Compound  Symmetry  Case  Method  Remark  Result  measured
ThIn6I10  No. 2  -  the learned potential PET-MAD, at its own relaxed structure and not DFT's  -  MLIP-relaxed volume 45.78 A^3/atom; MLIP formation energy (MLIP-relaxed structures) -0.789 eV per atom; MLIP energy above competing phases (MLIP-relaxed structures) 35 meV atom⁻¹  -
Zn2CaP2  No. 164  -  PBEsol  -  mean atomic volume 18.4 A^3/atom  volume = 19.31 Å³/atom (diffraction)
rock-salt HfC  -  -  PBEsol  -  density of states within about 0.4 eV of the Fermi energy 0.149 states/eV per atom; Hill-averaged shear modulus GH 189.6 GPa; VRH Young's modulus 455.6 GPa; C11 545.0 GPa; C12 109.3 GPa; C44 172.8 GPa  shear modulus = 179 GPa (ceramic, 298 K, self-bonded sintered compact), Young's modulus = 424.4 GPa (NaCl type, 298 K, sample density 11.94 g/cm3, not fully dense), C11 = 500 GPa, C12 = 114 GPa (B1 NaCl, 298 K), C44 = 180 GPa (B1 NaCl, 298 K)
delafossite CuScO2  R-3m  -  r2SCAN  -  high-frequency dielectric constant 5.51; lowest optical phonon frequency at Γ 138 cm-1; highest zone-centre vibrational frequency including the LO shift 747 cm-1; average frequency of the IR-active modes 311 cm-1  -
neighborite (MgNaF3)  -  -  r2SCAN  -  mean atomic volume 11.1 A^3/atom  volume = 11.20 Å³/atom (175 K, diffraction)
rock-salt CaSe  -  uniaxially strained by +2.25% along [001]  PBE  doubtful  effective mass of electrons 0.41 m₀  -
Al2IrRh  No. 123  -  PBEsol  -  bulk resistivity at room temperature 5.3 μΩ·cm  -
Ni16Dy6Ge7  No. 225  H in an interstitial position  r2SCAN  4f moments left out  binding energy (BE) of one additional H atom 1.26 eV; effective volume of one added hydrogen atom -1.3 Å³; change in total magnetic moment of the cell on adding one H atom 0.00 μ_B  -
CdLuGe  No. 194  same cell size and shape as LuAuGe  WC  -  density of states within about 0.2 eV of the Fermi energy 0.402 states/eV per atom  -
Be2PtRh  No. 225  -  r2SCAN  -  magnetic moment 0.00 Bohr magnetons per atom  -
PbAu2Sr6  No. 71  -  r2SCAN  -  formation enthalpy -0.59 eV per atom  -
RuSrO3  No. 140  uniaxially strained by +1.5% along [100]  PET-OMat-S (machine-learned potential)  -  energy relative to the unstrained structure 1.429 meV atom⁻¹; stress along the uniaxial loading direction (positive for tension) 2.392 GPa  -
Pt/Ru(0001) at 150 °C and 10000 Pa  -  -  RPBE  counted from water less hydrogen  ΔE_O 2.26 eV  -
CdSiP2 chalcopyrite  -  -  r2SCAN+rVV10  -  orientation-averaged dn/dp -3.41 10⁻³ per GPa; largest stress-optical coefficient 39.09 per TPa; highest AO figure of merit for longitudinal acoustic waves 16.64 10⁻¹⁵ s³/kg; maximum Brillouin figure of merit n⁷p²/(ρv) 159 10⁻⁹ m² s/kg  -
C-type Lu2O3  -  neutral Lu vacancy (site 2 of 2), 40 atoms/cell  PBEsol  -  mean outward displacement of first-shell atoms from the defect site 0.304 angstrom; maximum host-atom displacement 0.318 angstrom  -
Al3PbTe4  No. 164  -  r2SCAN+rVV10  -  magnetic moment 0.00 Bohr magnetons per atom  -
NiBaO2  No. 63  -  r2SCAN+U+rVV10  -  mean atomic volume 15.4 A^3/atom  volume = 15.58 Å³/atom (diffraction)
tetragonal SrCsCl3  -  -  r2SCAN+rVV10  -  εp of occupied Cs states -5.77 eV; p-band separation ΔE = E_bottom(Cl p) − E_top(Cs p) 4.35 eV  -
Cu3YSr2O7  No. 47  -  r2SCAN  -  maximum local magnetic moment 0.38 μ_B; μ_0M_s 0.00 T; absolute value of the spin polarization at EF 0.0 %; energy change from FM to the most stable non-FM ordering -19 meV per magnetic atom  -
CdSnSiS4  I-4  -  r2SCAN+rVV10  -  lowest optical phonon frequency at Γ -78 cm-1; highest zone-centre vibrational frequency including the LO shift 538 cm-1  -
Fe2LiRb4O8  No. 31  -  r2SCAN+U  -  density 3.76 g/cm3; formation energy ΔEcp relative to the most competing phases 64 meV atom⁻¹  -
SrNa4As2  No. 166  -  r2SCAN+rVV10  -  density 3.12 g/cm3; cohesion energy 2.53 eV per atom  -
Sn7Cs4Sb12  No. 218  -  r2SCAN+rVV10  -  density 5.95 g/cm3; cohesion energy 2.83 eV per atom; total density of states (TDOS) at EF 0.283 per eV per atom  -
SrGaSnH  P3m1  -  MACE-MPA-0 (machine-learned potential)  -  wavenumber of the lowest-lying optical phonon at the Brillouin zone centre (negative if imaginary) 99.72 cm-1  -
zinc-blende BP  -  -  PET-MAD-S 1.6 (machine-learned potential)  -  energy relative to wurtzite -24.69 meV atom⁻¹  -
L10 AlTi  -  (001) in-plane biaxial strain of +3%  PET-MAD-S 1.6 (machine-learned potential)  -  energy relative to the unstrained structure 13.14 meV atom⁻¹; average of the two in-plane principal stresses (tension taken as positive) 4.182 GPa  -
Tl4Sm3Li9  No. 5  -  r2SCAN  -  density 6.43 g/cm3; formation energy ΔEcp relative to the most competing phases 45 meV atom⁻¹; total density of states (TDOS) at EF 0.43 per eV per atom  -
LaCrS3  Pnma  -  PBE  -  formation enthalpy -1.45 eV per atom  -
Ruddlesden-Popper Ba2PbO4  I4/mmm  -  r2SCAN+rVV10  -  density 7.39 g/cm3; formation energy ΔEcp relative to the most competing phases -21 meV atom⁻¹; cohesion energy 5.00 eV per atom  density = 7.34 g/cm³ (tetragonal)
Cu2Mg  No. 191  same cell size and shape as LaCu2  PBEsol  -  Debye temperature from elastic wave velocities 170.8 K  unstrained Cu2Mg (C15, Fd-3m): Debye temperature = 336 K (from elastic constants)
MnSr3N3  No. 176  -  r2SCAN  -  maximum local magnetic moment 1.17 μ_B; absolute value of the spin polarization at EF 77 %  -
NaGa4  I4/mmm  -  r2SCAN  -  theoretical bandgap energy 0.00 eV  -